Simulation summary

Ta6NbWC4N4 [#42] by PBEsol+DMFT → Sommerfeld constant 16.08 mJ/(mol K²)
CaZr4Rh5 [P4/mmm] by r²SCAN → energy above the convex hull 29 meV per atom, cohesive energy per atom 5.99 eV atom⁻¹, DOS at the Fermi level 0.66 per eV per atom, bare Sommerfeld coefficient 15.6 mJ/(mol K²), calculated density 8.31 g/cm^3
Ag2BiV3S6 [#189] by r²SCAN → energy above the convex hull 72 meV per atom, cohesive energy per atom 4.11 eV atom⁻¹, DOS at the Fermi level 0.40 per eV per atom, bare Sommerfeld coefficient 11.2 mJ/(mol K²), calculated density 5.84 g/cm^3, formation energy with SOC -0.793 eV atom⁻¹
MnP2O6 [#15] by r²SCAN+U → constant-volume heat capacity at 50 K 21.6 J/(mol K), constant-volume heat capacity at 100 K 56.7 J/(mol K), constant-volume heat capacity at 200 K 109.8 J/(mol K), constant-volume heat capacity at 298 K 143.1 J/(mol K), constant-volume heat capacity at 600 K 190.8 J/(mol K), constant-volume heat capacity at 1000 K 210.6 J/(mol K)
Ba2La2NiAs4 [#14] by PET-MAD, harmonic, on a structure that the potential relaxed and DFT didn't → upper edge divided by lower edge of the lowest-frequency gap in the phonon spectrum computed with a machine-learning force field (1 without a gap) 1.33, vibrational zero-point energy calculated with a machine learning force field 21.1 meV per atom, vibrational contribution to the entropy at T = 298 K (ML potential) 379.8 J/(mol K)
AuIn [#63] by r²SCAN → energy above the convex hull 7 meV per atom, cohesive energy per atom 3.18 eV atom⁻¹, DOS at the Fermi level 0.29 per eV per atom, bare Sommerfeld coefficient 1.36 mJ/(mol K²), calculated density 12.28 g/cm^3, formation energy with SOC -0.278 eV atom⁻¹; vs observed: AuIn (phase not stated): formation enthalpy -10.8 kcal/mol (298.15 K)
W3MoAl2C2 [P3m1] by PBEsol+DMFT → Sommerfeld constant 10.744 mJ/(mol K²)
AgNiF6 [#14] by r²SCAN+U → vibrational entropy S_vib at T = 50 K 12.0 J/(mol K), vibrational entropy S_vib at T = 100 K 47.2 J/(mol K), vibrational entropy S_vib at T = 200 K 124.0 J/(mol K), vibrational entropy S_vib at T = 298 K 185.6 J/(mol K), vibrational entropy S_vib at T = 600 K 312.8 J/(mol K), vibrational entropy S_vib at T = 1000 K 411.2 J/(mol K)
Mn4Al11 [P-1] by r²SCAN → constant-volume heat capacity at 50 K 36 J/(mol K), constant-volume heat capacity at 100 K 146 J/(mol K), constant-volume heat capacity at 200 K 279 J/(mol K), constant-volume heat capacity at 298 K 326 J/(mol K), constant-volume heat capacity at 600 K 362 J/(mol K), constant-volume heat capacity at 1000 K 369 J/(mol K)
Sc7Fe2Te2 [#44] by r²SCAN → energy above the convex hull 61 meV per atom, cohesive energy per atom 4.32 eV atom⁻¹, DOS at the Fermi level 0.42 per eV per atom, bare Sommerfeld coefficient 11.0 mJ/(mol K²), calculated density 4.70 g/cm^3, formation energy with SOC -0.492 eV atom⁻¹
Co2PdPtMn8 [#12], on the lattice of Co2PdPtNi8 by PBEsol+DMFT → Sommerfeld constant 112.06 mJ/(mol K²)
CaCu10Ag [#47] by r²SCAN → energy above the convex hull 71 meV per atom, cohesive energy per atom 3.65 eV atom⁻¹, DOS at the Fermi level 0.29 per eV per atom, bare Sommerfeld coefficient 8.0 mJ/(mol K²), calculated density 7.73 g/cm^3
YCuW2O8 [P2/c] by r²SCAN → vibrational entropy S_vib at T = 50 K 26 J/(mol K), vibrational entropy S_vib at T = 100 K 78 J/(mol K), vibrational entropy S_vib at T = 200 K 178 J/(mol K), vibrational entropy S_vib at T = 298 K 260 J/(mol K), vibrational entropy S_vib at T = 600 K 438 J/(mol K), vibrational entropy S_vib at T = 1000 K 582 J/(mol K)
ordered CdSnSb0.5As1.5 [#5] by r²SCAN+rVV10 → energy above the convex hull 11 meV per atom, cohesive energy per atom 2.83 eV atom⁻¹, DOS at the Fermi level 0.002 per eV per atom, bare Sommerfeld coefficient 0.020 mJ/(mol K²), calculated density 5.69 g/cm^3, formation energy with SOC -0.137 eV atom⁻¹
MgTi2O5 [#15] by a learned potential, harmonic, on a structure that the potential relaxed and DFT didn't → upper edge divided by lower edge of the lowest-frequency gap in the phonon spectrum computed with a machine-learning force field (1 without a gap) 1, vibrational zero-point energy calculated with a machine learning force field 75.8 meV per atom, vibrational contribution to the entropy at T = 298 K (ML potential) 120.0 J/(mol K); vs observed: MgTi2O5 (Cmcm): standard entropy 127 J/(mol K) (powder, low-temperature calorimetry 50-298 K)
Ba4RhAg [C2/c] by r²SCAN+rVV10 → energy above the convex hull 29 meV per atom, cohesive energy per atom 3.16 eV atom⁻¹, DOS at the Fermi level 0.39 per eV per atom, bare Sommerfeld coefficient 5.46 mJ/(mol K²), calculated density 5.15 g/cm^3
CuNi2Co3S8 [#160] by r²SCAN → energy above the convex hull 4 meV per atom, cohesive energy per atom 4.16 eV atom⁻¹, DOS at the Fermi level 0.49 per eV per atom, bare Sommerfeld coefficient 16.4 mJ/(mol K²), calculated density 4.93 g/cm^3
amorphous Fe55B25Al20 alloy by r²SCAN (remark: a learned potential made the glass) → lattice vibrational entropy at 300 K 2.69 k_B per atom, zero-point vibrational energy (ZPVE) 55.2 meV per atom
CoCr2Se4 [C2/m], (001) surface, 5.4 Å film by PBEsol+DMFT → Sommerfeld constant 34.762 mJ/(mol K²)
LaAuZn3 [#63] by r²SCAN → energy above the convex hull 11 meV per atom, cohesive energy per atom 2.86 eV atom⁻¹, DOS at the Fermi level 0.79 per eV per atom, bare Sommerfeld coefficient 9.35 mJ/(mol K²), calculated density 8.86 g/cm^3, formation energy with SOC -0.517 eV atom⁻¹
CuFe2Si [#225] by PBEsol+DMFT → Sommerfeld constant 28.592 mJ/(mol K²)
MnCu6Ga [#187] by r²SCAN → energy above the convex hull 48 meV per atom, cohesive energy per atom 3.72 eV atom⁻¹, DOS at the Fermi level 0.29 per eV per atom, bare Sommerfeld coefficient 5.52 mJ/(mol K²), calculated density 8.58 g/cm^3
Pd5Al with nickel occupying 10 out of 20 palladium sites by r²SCAN (remark: it fails the test of stability) → relative volume change upon formation from the pure elements -2.98 %, formation enthalpy ΔH_f -0.3124 eV/atom, energy above the convex hull of competing phases 0.1159 eV/atom
AcCoC2 [#38] by r²SCAN → energy above the convex hull 30 meV per atom, cohesive energy per atom 6.04 eV atom⁻¹, DOS at the Fermi level 0.30 per eV per atom, bare Sommerfeld coefficient 2.88 mJ/(mol K²), calculated density 8.78 g/cm^3, formation energy with SOC -0.169 eV atom⁻¹
CaCo2SiGe [#107] by PBEsol+DMFT → Sommerfeld constant 5.840 mJ/(mol K²)
Sn3TeSe8 [R-3m] by r²SCAN+rVV10 → constant-volume heat capacity at 50 K 119 J/(mol K), constant-volume heat capacity at 100 K 221 J/(mol K), constant-volume heat capacity at 200 K 276 J/(mol K), constant-volume heat capacity at 298 K 288 J/(mol K), constant-volume heat capacity at 600 K 296 J/(mol K), constant-volume heat capacity at 1000 K 299 J/(mol K)
TbNi4As2 [P42/mnm] by r²SCAN → energy above the convex hull 9 meV per atom, DOS at the Fermi level 0.73 per eV per atom, bare Sommerfeld coefficient 12.11 mJ/(mol K²), calculated density 9.28 g/cm^3
beta-NaFeO2-type ZnGeN2 by r²SCAN → equilibrium volume at 300 K 11.45 Å³/atom, density at 300 K 6.02 g/cm^3, static-lattice bulk modulus 186 GPa, K(T = 0 K) 181 GPa, K(T = 300 K) 179 GPa, C_p(300 K) 71.2 J/(mol K); vs observed: volume 11.40 Å³/atom (diffraction)
Ca4AuZn [#123] by r²SCAN → energy above the convex hull 39 meV per atom, cohesive energy per atom 2.58 eV atom⁻¹, DOS at the Fermi level 0.71 per eV per atom, bare Sommerfeld coefficient 10.02 mJ/(mol K²), calculated density 3.92 g/cm^3, formation energy with SOC -0.385 eV atom⁻¹
Sc2Rh5InGe2 [#127] by r²SCAN → energy above the convex hull 61 meV per atom, cohesive energy per atom 5.36 eV atom⁻¹, DOS at the Fermi level 0.32 per eV per atom, bare Sommerfeld coefficient 7.4 mJ/(mol K²), calculated density 8.91 g/cm^3
Sr2PtZn2 [#12] by r²SCAN → energy above the convex hull 20 meV per atom, cohesive energy per atom 2.99 eV atom⁻¹, DOS at the Fermi level 0.60 per eV per atom, bare Sommerfeld coefficient 7.10 mJ/(mol K²), calculated density 6.28 g/cm^3, formation energy with SOC -0.528 eV atom⁻¹
Ca2TeO5 [#15] by r²SCAN → constant-volume heat capacity at 50 K 18.4 J/(mol K), constant-volume heat capacity at 100 K 59.2 J/(mol K), constant-volume heat capacity at 200 K 120.0 J/(mol K), constant-volume heat capacity at 298 K 152.0 J/(mol K), constant-volume heat capacity at 600 K 184.8 J/(mol K), constant-volume heat capacity at 1000 K 193.6 J/(mol K)